compound	symmetry	theory	Mn²⁺ emission energy [eV]
ordered Mg$_{0.5}$Zn$_{0.5}$S	P$\bar{4}$m2	a hybrid's calculation of manganese's light (HSE06 ΔSCF on r2SCAN+U's structure, scaled to measurement)	2.158
petedunnite (CaZnSi$_{2}$O$_{6}$)	C2/c	a hybrid's calculation of manganese's light (HSE06 ΔSCF on r2SCAN+U's structure, scaled to measurement)	1.819
CaZrGeO$_{5}$	P$\bar{1}$	a hybrid's calculation of manganese's light (HSE06 ΔSCF on r2SCAN+U's structure, scaled to measurement)	2.011